compound	symmetry	system	lab value	functional	result
ordered Bi2S1.5Te1.5	Cm	-	-	rev-vdW-DF2	cell length a 7.303 Å; length of lattice vector b 4.216 Å; cell length c 19.72 Å; volumetric mass density 7.248 g cm⁻³; average nearest-neighbour interatomic distance 2.969 Å; mean separation ⟨d⟩ between sulfur and its 3 closest neighbors 2.926 Å
CrB-type TaB	-	-	a = 3.279, b = 8.67, c = 3.155 Å (polycrystal, X-ray diffraction, on the paper's own axes), density = 14.19 g/cm³ (orthorhombic, theoretical density from lattice)	DFT (r2SCAN)	cell length a 3.282 Å; length of lattice vector b 8.693 Å; cell length c 3.157 Å; volumetric mass density 14.14 g cm⁻³; average nearest-neighbour interatomic distance 2.143 Å; minimum distance from Ta to its nearest neighbors 2.396 Å
ordered SnS0.4Se1.6	C2/m	-	-	r2SCAN+rVV10	cell length a 14.07 Å; length of lattice vector b 3.797 Å; cell length c 14.50 Å; volumetric mass density 5.532 g cm⁻³; average nearest-neighbour interatomic distance 2.660 Å; lattice angle β of the conventional cell 92.80 °
intermetallic Ru5CoNi2	I4/mmm	-	-	DFT (r2SCAN)	cell length a 5.232 Å; cell length c 7.349 Å; volumetric mass density 11.25 g cm⁻³; average nearest-neighbour interatomic distance 2.607 Å; minimum distance from Ni to its nearest neighbors 2.607 Å; distance from Ni to its farthest first-shell neighbor 2.616 Å
MnP-type MoAs	-	-0.75% uniaxial strain along [010]	-	DFT (r2SCAN)	cell length a 6.052 Å; length of lattice vector b 3.355 Å; cell length c 6.385 Å; volumetric mass density 8.755 g cm⁻³; average nearest-neighbour interatomic distance 2.538 Å; minimum distance from As to its nearest neighbors 2.538 Å
ThOS	P4/nmm	-	a = 3.96, c = 6.75 Å (PbFCl type)	optB86b-vdW	cell length a 3.963 Å; cell length c 6.757 Å
zirconium nickel germanide (Zr2NiGe2)	C2/m	copper substituting for nickel (CuNi), 1 in 6	-	DFT (r2SCAN)	cell length a 9.952 Å; length of lattice vector b 3.946 Å; cell length c 9.700 Å; average distance from the dopant site to its 4 nearest neighbors 2.422 Å; relative change in volume per atom 0.349 %
ScNbC2	P63/mmc	-	-	DFT (r2SCAN)	cell length a 3.230 Å; cell length c 10.43 Å
intermetallic AuAg8In3	P3m1	-	-	DFT (r2SCAN)	cell length a 3.049 Å; cell length c 28.10 Å
Zr2Ta2NbCo	C2/m	+1% uniaxial strain along [001]	-	DFT (r2SCAN)	cell length a 8.944 Å; length of lattice vector b 5.563 Å; cell length c 5.325 Å; volumetric mass density 10.31 g cm⁻³; average nearest-neighbour interatomic distance 2.777 Å; minimum distance from Zr to its nearest neighbors 3.051 Å
calcium carbide (CaC2)	I4/mmm	+1.5% biaxial strain in the (001) plane	unstrained CaC2 (C11 tetragonal, I4/mmm): a = 3.87, c = 6.37 Å; unstrained CaC2 (tetragonal, I4/mmm): density = 2.22 g/cm³ (298 K)	DFT-PBEsol	cell length a 3.882 Å; cell length c 6.333 Å; volumetric mass density 2.230 g cm⁻³; average nearest-neighbour interatomic distance 1.686 Å; minimum distance from C to its nearest neighbors 1.262 Å; distance from C to its farthest first-shell neighbor 1.262 Å
chalcopyrite AgFeSe2	-	-	-	DFT (r2SCAN)	cell length a 5.924 Å; cell length c 10.95 Å; volumetric mass density 5.561 g cm⁻³; average nearest-neighbour interatomic distance 2.440 Å